{"compound": "Fm-3m Ca(111) on P3221 CaIr2P2(0001)", "method": "r²SCAN+rVV10", "shortest distance across [Å]": 2.64, "interface dipole [eV]": -1.07}
{"compound": "rhombohedral MnZr2TiS6", "space_group": "R3", "method": "r2SCAN", "electrons per atom (filled shells, Mn 3d)": 5.3, "band centre from the Fermi level (filled shells, Mn 3d) [eV]": -3.59, "electrons per atom (filled shells, Zr 4d)": 2.6, "electrons per atom (filled shells, Ti 3d)": 2.7, "band centre from the Fermi level (filled shells, Ti 3d) [eV]": -2.58, "electrons per atom (filled shells, S 3p)": 4.8}
{"compound": "Ni3PtGe4", "space_group": "Pm", "system": "(011) surface", "method": "r2SCAN", "remark": "on the first side of (011), O next to Ge, H to Pt", "barrier to splitting gaseous H2O in r2SCAN [eV]": 0.27, "barrier to splitting adsorbed H2O in r2SCAN [eV]": 0.53, "transition-state energy for splitting H2O in r2SCAN [eV]": 0.27, "energy of H2O's fragments side by side in r2SCAN [eV]": -0.44}
{"compound": "rhombohedral Sn2TiSe6", "space_group": "R-3", "method": "r²SCAN+D3(BJ)", "formation energy [eV per atom]": -0.7}
{"compound": "Lu3AsSeS", "space_group": "Imm2", "method": "r2SCAN", "density [g/cm³]": 9.18, "energy above competing phases [meV/atom]": 14, "cohesive energy [eV/atom]": 5.44, "states at Fermi level [per eV per atom]": 0.35}
{"compound": "orthorhombic BaNiN", "space_group": "Pnma", "system": "double counting: fixed, bands: r2scan, kelvin: 600", "method": "r²SCAN+DMFT at 600 K with a fixed double counting", "magnetic ions' share of the states at the poorer edge of the gap by DMFT, taken as 0 if there is no gap or a wide band sets it [%]": 0.00}
{"compound": "Sr2SnO4", "space_group": "Cmce", "system": "(110) surface, 10.4 Å film", "method": "HSE06", "theoretical band gap [eV]": 3.8, "lab value": "bulk Sr2SnO4 (Cmce): optical gap 4.6 eV (roughly, at an unstated temperature, by optical absorption)"}
{"compound": "rhombohedral Co2PtSi4", "space_group": "R-3m", "method": "r2SCAN", "bulk modulus [GPa]": 193}
{"compound": "tetradymite-type Sb2SeTe2", "system": "-3% (11-20) biaxial strain", "method": "vdW-DF-cx", "volume [Å³ per atom]": 30, "lab value": "unstrained Sb2SeTe2 (R-3m): volume 30.32 Å³/atom (302 K, diffraction)"}
{"compound": "tetragonal Ca2ScMn6Si6", "space_group": "I4/mmm", "method": "r2SCAN", "theoretical band gap [eV]": 0.0}
{"compound": "tetragonal Sr2CuZn3Ge4", "space_group": "P-4m2", "method": "r2SCAN", "quadrupole coupling size (Cu) [MHz]": 3.77, "highest NQR line (Cu) [MHz]": 1.88}
{"compound": "orthorhombic As2SO6", "space_group": "P21212", "system": "As vacancy (V(As))", "method": "r²SCAN+rVV10 with HSE06 band edges", "remark": "further charges may be stable", "unpaired electrons (charge +1)": 0.00, "unpaired electrons (charge 0)": 1, "unpaired electrons (charge -1)": 0.00, "unpaired electrons (charge -2)": 1, "unpaired electrons (charge -3)": 0.00}
{"compound": "Li2MgSi", "space_group": "P-43m", "system": "interstitial Li, in the growth that favours it most", "method": "r²SCAN with HSE06 band edges", "formation energy with Fermi level at valence band top (charge +1) [eV]": 1.58, "formation energy with Fermi level at valence band top (charge 0) [eV]": 2.06}
{"compound": "triclinic Ba3Sr(C2O4)4", "space_group": "P1", "method": "r2SCAN", "volume [Å³ per atom]": 15}
{"compound": "rhombohedral hexaiododisilane", "space_group": "R-3", "method": "diffusion Monte Carlo on cohesion (with LDA's fixed nodes, against r²SCAN)", "correction by diffusion Monte Carlo to the cohesive energy [eV per atom]": 0.08}
{"compound": "orthorhombic SrCaPd2O6", "space_group": "Amm2", "system": "uniaxial strain ∥ [010]: -0.8%", "method": "r2SCAN", "remark": "doubtful", "electron effective mass [electron masses]": 1.20}